M'-YTaO4 (P2/c) by HSE → calculated maximum gap around the Fermi energy 5.660 eV, calculated electronic gap between occupied and empty levels 5.660 eV [experiment: optical gap 5.1 eV (at an unstated temperature, from absorption and luminescence, on a powder)]
calcium tin oxide CaSnO$_3$ (R-3), phosphorus substituting for oxygen, substituted fraction x = 1/24 by HSE → calculated maximum gap around the Fermi energy 1.865 eV, calculated electronic gap between occupied and empty levels 1.865 eV, total spin magnetic moment of the cell 1 μ_B, maximum spin magnetic moment on a single atom 0.497 μ_B [experiment: undoped CaSnO3 (R-3): band gap 4.4 eV (powder, optical absorption)]
sodium chromium selenide NaCrSe$_2$ (P-3m1), neutral sodium vacancy, calculated in a cell of 36 atoms by HSE06+SOC → calculated maximum gap around the Fermi energy 0.937 eV, total spin magnetic moment of the cell 26 μ_B, maximum spin magnetic moment on a single atom 3.198 μ_B, magnitude of the largest atomic orbital magnetic moment 0.043 μ_B
scheelite-type BaWO$_4$ by DD-r2SCANH → calculated maximum gap around the Fermi energy 7.884 eV, calculated electronic gap between occupied and empty levels 7.884 eV
pyroxene CaZnGe$_2$O$_6$, silicon substituting for germanium, substituted fraction x = 1/8 by DD-RSH-CAM → calculated maximum gap around the Fermi energy 6.613 eV, calculated electronic gap between occupied and empty levels 6.613 eV
cadmium mercury sulfide Cd$_2$HgS$_3$ (P1) by r2SCAN+D3(BJ) → calculated maximum gap around the Fermi energy 0.907 eV, calculated electronic gap between occupied and empty levels 0.907 eV
double perovskite Sr$_2$AlTaO$_6$ (Fm-3m), yttrium substituting for strontium, Y doping level: 25% by HSE → calculated maximum gap around the Fermi energy 5.404 eV, calculated electronic gap between occupied and empty levels 0.000 eV
Lu2ScAlO6 (R3), neutral O interstitial, 40-atom cell by DD-RSH-CAM → calculated maximum gap around the Fermi energy 7.415 eV, calculated electronic gap between occupied and empty levels 7.415 eV
BaH$_2$TeO$_2$F$_4$ (Pmn2$_1$), aluminum substituting for tellurium, substituted fraction x = 1/4 by r2SCAN+D3(BJ) → calculated maximum gap around the Fermi energy 3.707 eV, calculated electronic gap between occupied and empty levels 1.061 eV [experiment: undoped BaH2TeO2F4 (Pmn21): optical gap 5.9 eV]
indium gallium aluminum nitride In$_3$GaAl$_4$N$_8$ (P3m1), neutral lithium at an interstitial site, calculated in a cell of 48 atoms by r2SCAN+rVV10 → calculated maximum gap around the Fermi energy 0.226 eV, calculated electronic gap between occupied and empty levels 0.000 eV
lanthanum zirconium oxide La$_4$Zr$_3$O$_{12}$ (R-3) by PBE0 → calculated maximum gap around the Fermi energy 6.306 eV, calculated electronic gap between occupied and empty levels 6.306 eV
copper rhodium tin selenide CuRhSnSe$_4$ (Imma), iridium substituting for rhodium, substituted fraction x = 1/4 by HSE → calculated maximum gap around the Fermi energy 0.866 eV, calculated electronic gap between occupied and empty levels 0.866 eV